First-principles data

GdMn₂Ge₂ in I4/mmm, no. 139 was studied in r2SCAN, where its bare Drude plasma energy equals 2.31 eV, its lowest plasmon excitation energy equals 16.11 eV, its solar absorptance of an opaque sample equals 53 %, its daylight transmittance of a 10 nm film equals 26 % and its average imaginary part of the interband relative permittivity (800–2500 nm) equals 20.

A potassium-on-barium substitution in BaSi(PO₄)₂ in C2/m, no. 12 (defect formation energy minimized over growth conditions) was studied in r²SCAN with HSE06 band edges (remark: further charges may be stable), where its formation energy with the Fermi level at midgap equals -1.18 eV.

non-crystalline Se-Ge-As (31 at.% Ge and 28 at.% As, balance Se) was studied in r²SCAN+rVV10 (remark: a learned potential made the glass), where its volumetric mass density equals 4.57 g cm⁻³.

MgCuP(1 0 0) surface in Pnma, no. 62 (Mg-terminated, with Cu beneath, from the bulk band edges) was studied in HSE06, where its valence band maximum below the vacuum level equals 2.73 eV.

Within r2SCAN, CeRh₂O₅ in Pnma, no. 62 is found to have an average volume per atom of 11.4 Å^3/atom.

Within r²SCAN with HSE06 band edges, an antimony-on-tellurium substitution in BaPdTeO₆ in P312, no. 149 (μ_i fixed by the host's decomposition phases) is found to have an E_f(q = 0, E_F = E_VBM) of 1.80 eV and an E_f(q = -1, E_F = E_VBM) of 3.08 eV.

Within r2SCAN, DyNiZn in P-62m, no. 189 is found to have a width of the hyperbolic frequency range of 0.00 eV and an average imaginary part of the interband relative permittivity (800–2500 nm) of 45.

gadolinium digermanate in P1, no. 1 was studied in r2SCAN, where its average volume per atom equals 13.0 Å^3/atom. As measured, Gd2Ge2O7 (P1) has a volume of 13.02 Å³/atom (diffraction).

Bi2OSe2 in C2/m was studied in r²SCAN+D3(BJ), where its electron band mass equals 0.23 m0.

Within r²SCAN+rVV10, Sr₂PdZn in R3m, no. 160 is found to have a width of the hyperbolic frequency range of 0.00 eV and an average imaginary part of the interband relative permittivity (800–2500 nm) of 25.

BaSr₅TiRu₃TaO₁₈ in R3, no. 146 was studied in r2SCAN, where its calculated minimum direct band gap equals 0.49 eV.

TiSeS in P2/m was studied in r²SCAN+rVV10, where its ρλ product along the least favorable axis equals 500 ×10⁻¹⁶ Ω m².

Within HSE06, C10H4Cl2N2S in P-1 is found to have a calculated minimum direct band gap of 2.18 eV and a calculated band gap including spin-orbit coupling of 2.18 eV.

A defect pair of a nitrogen-on-oxygen substitution and an yttrium-on-titanium substitution in anatase titanium(IV) oxide was studied in HSE06 (remark: N_O–Y_Ti(+4) has rearranged away from the named sites; N_O–Y_Ti(+4) may not be converged; the host may rearrange around N_O–Y_Ti(+4)), where its metastable (5+/4+) thermodynamic transition level above the valence band edge equals 0.73 eV, its metastable (5+/4+) thermodynamic transition level below the conduction band edge equals 2.92 eV, its metastable (4+/3+) thermodynamic transition level above the valence band edge equals 2.14 eV and its metastable (4+/3+) thermodynamic transition level below the conduction band edge equals 1.51 eV.

Within r2SCAN, Hf₂NiRuSb₂ in I-42d, no. 122 is found to have a phonon cutoff frequency of 254 cm^-1, a zone-center wavenumber ν_LO of the highest longitudinal mode of 254 cm^-1, a mean vibrational frequency of 159 cm^-1, a T_D derived from the average phonon frequency of 305 K, a largest phonon band gap of 0 cm^-1 and a vibrational energy at 0 K of 29.6 meV per atom.

Ni2Ga2Si in P-3m1 was studied in r2SCAN, where its min. optical phonon freq. at Γ (imag. as negative) equals 145.2 cm^-1.